{"compound": "tetragonal Au5AgGa2 intermetallic", "space_group": "No. 140", "system": "silver-site copper (Cu_Ag), 1-in-4 replacement", "method": "HSE06 hybrid DFT", "N(E) within ~0.4 eV of E_F [states/eV per atom]": 0.196}
{"compound": "hexagonal CrPt3 intermetallic", "space_group": "No. 194", "system": "FM configuration", "method": "AM05", "largest local spin magnetic moment μ_spin [Bohr magnetons]": 2.282, "experimental value": "CrPt3 (Pm-3m): ordered moment = 2.88 μB (for Cr, polarized neutron diffraction)"}
{"compound": "triclinic Ca(H2PO4)2·H2O", "space_group": "No. 2", "method": "r2SCAN+rVV10", "rms displacement of P along the a axis at 298 K [Å]": 0.098, "b-axis RMS displacement of P at 298 K [Å]": 0.103, "rms displacement of P along c at 298 K [Å]": 0.098, "rms displacement of O along the a axis at 298 K [Å]": 0.129, "b-axis RMS displacement of O at 298 K [Å]": 0.132, "rms displacement of O along c at 298 K [Å]": 0.130}
{"compound": "Sc2MoGa5", "space_group": "I4mm", "system": "neutral Mo-on-Ga antisite (10-fold site), 32-atom cell", "method": "r2SCAN+SOC", "N(E) within ~0.4 eV of E_F [states/eV per atom]": 0.383}
{"compound": "KCrF6", "space_group": "R-3", "method": "r2SCAN+U", "E above hull [meV atom⁻¹]": 0.0, "density [g/cc]": 3.10}
{"compound": "hexagonal Ta2FeAl3 intermetallic", "space_group": "No. 194", "method": "r2SCAN meta-GGA", "unscreened Drude plasma energy [eV]": 2.69, "position of the lowest plasmon resonance [eV]": 19.31, "percentage of solar radiation absorbed by an opaque slab [%]": 44, "daylight transmittance of a 10 nm film [%]": 22, "width of the hyperbolic frequency range [eV]": 0.00, "mean imaginary part of the interband dielectric function from 800 to 2500 nm": 40}
{"compound": "tetragonal YCo2BGe", "space_group": "No. 107", "method": "DFT (PBEsol)", "lowest zone-centre optic mode frequency (negative when imaginary) [1/cm]": 176.1, "300 K lattice-scattering resistivity in the basal plane [μΩ·cm]": 23.04, "300 K lattice-scattering resistivity along c [μΩ·cm]": 8.009, "EPC constant λ": 0.257, "electron mean free path at 300 K [nm]": 8.692}
{"compound": "orthorhombic PdSn3 intermetallic", "space_group": "No. 64", "system": "+1% biaxial strain parallel to (001)", "method": "SevenNet-0 (machine-learned potential)", "cell volume per atom [Å³/atom]": 24.0, "experimental value": "unstrained PdSn3 (Cmce): volume = 22.45 Å³/atom (diffraction)"}